| compound | space group | case | theory | remark | result | experiment |
|---|---|---|---|---|---|---|
| Ir2Si | P-62m | on the lattice of Pt2Si | DFT (LDA) | - | near-Fermi-level density of states (DOS, window half-width ≈ 0.2 eV) 1.154 states/eV per atom | - |
| beta-trilithium tantalate | - | vanadium-on-tantalum substitution, substituted fraction x = 1/4 | HSE03 | - | computed max. energy gap near E<sub>F</sub> 4.076 eV; computed gap between the highest occupied and lowest unoccupied levels 4.076 eV | undoped Li3TaO4 (C2/c): smallest direct gap 4.85 eV (diffuse reflectance) |
| YZr<sub>3</sub>Fe<sub>8</sub> | R3m, no. 160 | - | DFT-r2SCAN | - | modulus of elasticity in shear 76.0 GPa; elastic modulus (E) 190 GPa; negative ratio of transverse to axial strain 0.25; crystallographic density D<sub>x</sub> 7.31 g/cm³; bulk modulus B 125 GPa; universal anisotropy factor A<sub>U</sub> 0.08 | - |
| Zr8Pd3Zn | P4/mmm | (101) surface, ending in half a plane of Zn over Zr | DFT-r2SCAN | - | surface energy per unit area 1.99 J/m2 | - |
| CePd2Si2 | I4/mmm | dilute La solute | DFT-r2SCAN | it replaces Ce; with a chemical potential of -2.6 eV for the replaced atom | impurity solution energy relative to its pure element -2.66 eV | - |
| Y2Rh2Ir3B4 | Fmmm | - | DFT-r2SCAN | - | elastic modulus c<sub>44</sub> 90.2 GPa; elastic modulus c<sub>55</sub> 99.8 GPa; elastic modulus c<sub>66</sub> 106 GPa | - |
| Im-3m Mo(111) on R-3m Bi(0001) | - | - | r2SCAN+rVV10 | - | interfacial work of separation 2.35 J/m2; shortest nearest-neighbour distance across the interface 2.89 Å; contact potential across the interface -0.120 eV | - |
| YNi<sub>6</sub>Ga<sub>4</sub> | P-6m2, no. 187 | - | DFT-r2SCAN | - | Ga 4p orbital occupancy per atom 2.5; occupied Ga 4p band center relative to the Fermi level -3.59 eV | - |
| AgScS<sub>2</sub> | R3m, no. 160 | - | the study of doping limits (r2SCAN+rVV10, against HSE06's band edges) | - | n-type doping limit below the conduction band minimum 0.89 eV | - |
| ordered Hg<sub>0.5</sub>Cd<sub>0.5</sub>S | Pmn2<sub>1</sub>, no. 31 | (010) facet, CdS termination above CdS, from the bulk band edges | r2SCAN+rVV10 | - | E<sub>vac</sub> − E<sub>VBM</sub> 6.07 eV | - |
| Sr2Cu4As3P | P-4m2 | - | DFT-r2SCAN | - | DOS at E<sub>F</sub> 0.35 per eV per atom | - |
| NdPS | Pnma, no. 62 | fluorine-on-sulfur substitution (F<sub>S</sub>), on the 4c site with fractional coordinates (0.01, 0.25, 0.32) | DFT-HSE06 | 4f levels left out | (1+/0) donor level above the valence band 0.75 eV; (1+/0) donor level below the conduction band 0.02 eV | - |
| Mg<sub>2</sub>Sn<sub>2</sub>SSe<sub>3</sub> | Pmm2, no. 25 | - | HISS | - | cell volume per atom 23.6 Å3/atom | - |
| Tl<sub>2</sub>CrUCl<sub>8</sub> | P-1, no. 2 | - | r2SCAN+U+rVV10 | - | m<sub>e</sub>* 25.00 mₑ | - |
| Nb<sub>3</sub>TiC<sub>2</sub>N<sub>2</sub> | P3m1, no. 156 | - | PET-OMat-S (machine-learned potential) | - | Voigt–Reuss–Hill shear modulus 131.7 GPa; Hill Young's modulus E<sub>H</sub> 340.7 GPa; C11 499.2 GPa; C12 171.8 GPa; C13 154.1 GPa; C33 520.5 GPa | - |
| Ca3SnF2 | Cmcm | electrons | r2SCAN + SOC | The undoped crystal's own electrons and holes change the coefficient by 10 μV/K or more up to 10¹⁸ per cm³ at 900 K, and the second set's often at heavier doping and lower temperature too. Those values hang on the gap, and on giving electrons and holes the same relaxation time. r2SCAN usually makes a gap too narrow. HSE06 gives these bands a gap of 1.39 eV | S at carrier concentration 1e+18 cm⁻³ and T = 600 K -672 μV/K; S at carrier concentration 1e+19 cm⁻³ and T = 600 K -474 μV/K; S at carrier concentration 1e+20 cm⁻³ and T = 600 K -282 μV/K; S at carrier concentration 1e+21 cm⁻³ and T = 600 K -124 μV/K | - |
| Na<sub>2</sub>LaTmTe<sub>4</sub> | P2/m, no. 10 | - | r2SCAN+rVV10 shifted to the HSE06 gap | 4f levels left out | computed absorption onset relative to the band gap 0.78 eV; direct-transition absorption onset at α = 10 × 10⁴ cm⁻¹ 2.85 eV; direct-transition absorption coefficient α(589 nm) 0.058 per μm; η<sub>max</sub> of an ideal 0.5 μm thick solar cell (direct transitions only) 8.0 % | - |
| chalcopyrite CuBSe2 | I-42d | - | DFT-r2SCAN | - | absolute value of eQV_zz/h at the boron nucleus 0.039 MHz; highest nuclear quadrupole resonance frequency of boron 0.020 MHz; Se-site V<sub>zz</sub> -25.3 ×10²¹ V/m²; EFG asymmetry parameter η at the Se site 0.86 | - |
| Ag8GeS6 | Pmn21 | - | DFT-r2SCAN | - | E<sub>hull</sub> 0.0 meV atom⁻¹; cohesive energy 3.20 eV per atom; crystallographic density D<sub>x</sub> 6.19 g/cm³ | Ag8GeS6 (argyrodite, Pna21): density 6.29 g/cm³ |
| EuBi<sub>2</sub>O<sub>4</sub>I | P4/mmm, no. 123 | - | DFT-r2SCAN | - | computed bandgap energy 0.55 eV | - |
| CuAuAl<sub>2</sub>Te<sub>4</sub> | I-4, no. 82 | holes | HSE06 + SOC | - | (PF/τ)_max (600 K, abs(S) ≥ 100 μV/K) 19 ×10¹⁰ W/(m K² s) | - |
| KCd<sub>2</sub>Hg<sub>2</sub>As<sub>3</sub> | R-3m, no. 166 | - | DFT-r2SCAN | - | ΔH<sub>f</sub> -0.23 eV per atom | - |
| Al<sub>2</sub>Si<sub>2</sub>O<sub>7</sub> | C2/c, no. 15 | - | DFT-r2SCAN | - | cell volume per atom 10.5 Å3/atom | - |
| CuScS2 | P2/m | - | DFT-r2SCAN | - | m*<sub>DOS</sub> (electrons) 0.53 mₑ; effective density of states in the conduction band at room temperature 9.8e+18 per cm³; energy distance from the lowest conduction band to the next 0.44 eV; hole mass 0.83 mₑ; hole density-of-states effective mass 1.2 mₑ; valence-band effective DOS at room temperature 3.2e+19 per cm³ | - |